First-principles data

| Compound | Symmetry | Theory | Remark | Result | lab value |
|---|---|---|---|---|---|
| Ba3Sb2P | P-62m | r2SCAN + spin-orbit coupling | The undoped crystal's own electrons and holes change the coefficient by 10 μV/K or more up to 10¹⁹ per cm³ at 600 K and up to 10²⁰ at 900 K, and the second set's often at heavier doping and lower temperature too. Those values, of which some even have their sign reversed, hang on the gap, and on giving electrons and holes the same relaxation time. r2SCAN usually makes a gap too narrow. HSE06 gives these bands a gap of 0.62 eV | intrinsic charge-carrier density (n_i, 300 K) 7e+15 per cm³; intrinsic charge-carrier density (n_i, 600 K) 1.1e+18 per cm³; intrinsic charge-carrier density (n_i, 900 K) 9.1e+18 per cm³ | - |
| Lu | P63/mmc | PBE | - | compression modulus 47 GPa | bulk modulus = 47.6 GPa (CRC handbook value) |
| rhombohedral SrCN2(01-12) on orthorhombic YCrO3(001) | - | r2SCAN+rVV10 with HSE06 band edges | - | ΔE_v (film relative to the substrate) -0.19 eV; ΔE_c (film relative to the substrate) -0.21 eV | - |
| PtNiZr4 | I422 | r²SCAN | - | density of states at the Fermi energy 1.01 per eV per atom | - |